DFT results

We ran r2SCAN+D3(BJ) on SbSe2 [C2/m, no. 12] and found that its volume is 27.3 Å³ per atom.

In the lab, SnS (Pnma) shows a volume of 24.19 Å³/atom (diffraction). We ran r2SCAN+rVV10 on alpha-SnS [Pnma] and found that its volume is 24.6 Å³ per atom.

We ran r²SCAN on Zr4MoN4 [I4/m, no. 87] and found that its volume is 12.7 Å³ per atom.

When Cd2GeTe4 [I-4, no. 82] is calculated with HSE06+D3, the volume is 31.2 Å³ per atom.

We ran r²SCAN on Ba5B4TeO14 [P4/mnc, no. 128] and found that its volume is 14.3 Å³ per atom.

When Sc4N3 [R-3m, no. 166] is calculated with r²SCAN, the volume is 13.4 Å³ per atom.

When TiMoCo6 [P4/mmm, no. 123] (P4/mmm ordering, 33% unlike pairs) is calculated with r²SCAN, the volume is 11.2 Å³ per atom.

When Sc3AsO6 [P21/c, no. 14] is calculated with r2SCAN+rVV10, the volume is 12.2 Å³ per atom.

When TiNbNi2Zn2 [P-3m1, no. 164] is calculated with PET-OMat-S (machine-learned potential), the volume is 13.8 Å³ per atom.

When Mg2ZnTe3 [P-3m1] is calculated with SCAN+rVV10, the volume is 25.1 Å³ per atom.

Measurements on NaAuSe2 (P21/c) find a volume of 23.74 Å³/atom (diffraction). We ran r²SCAN on NaAuSe2 [P21/c, no. 14] and found that its volume is 24.2 Å³ per atom.

When Rh4Si5 [P21/m] is calculated with revTPSS, the volume is 13.9 Å³ per atom.

When TiMnFe4 [P-3m1, no. 164] is calculated with r²SCAN, the volume is 12.6 Å³ per atom.

When ordered Mo2.5W0.5Pt [C2/m, no. 12] is calculated with MACE-MPA-0 (machine-learned potential), the volume is 15.7 Å³ per atom.

We ran r²SCAN on V-phase Mg2Cu6Al5 and found that its volume is 14.1 Å³ per atom.

When Mg2HgTe3 [Cc, no. 9] is calculated with r2SCAN+rVV10, the volume is 33.8 Å³ per atom.

We ran r2SCAN-L on K2HfTeO6 [Fm-3m] (+1.2% uniaxial strain along [001]) and found that its volume is 13.0 Å³ per atom.

We ran r2SCAN+U on Cs2UI4F2 [C2/m] and found that its volume is 43.0 Å³ per atom.

We ran r2SCAN+rVV10 on CaB2C6 [Fmm2, no. 42] and found that its volume is 11.3 Å³ per atom.

Experimentally, RhSi (P21/c) has a volume of 13.04 Å³/atom (diffraction). We ran DFT-LDA on cubic rhodium monosilicide [P213, no. 198] and found that its volume is 12.5 Å³ per atom.

When unstrained AuSn4 (Aea2) is measured, the volume is 24.84 Å³/atom (diffraction). When eta-AuSn4 [Ccce, no. 68] (+1.6% [001] uniaxial strain) is calculated with HSE, the volume is 25.5 Å³ per atom.

We ran r²SCAN on Ag2CuF5 [Pbam] and found that its volume is 12.2 Å³ per atom.

We ran r²SCAN on SrNiSi3 [I4mm, no. 107] and found that its volume is 17.0 Å³ per atom.

We ran r2SCAN+rVV10 on Cs2TcO3F3 [P3m1] and found that its volume is 17.8 Å³ per atom.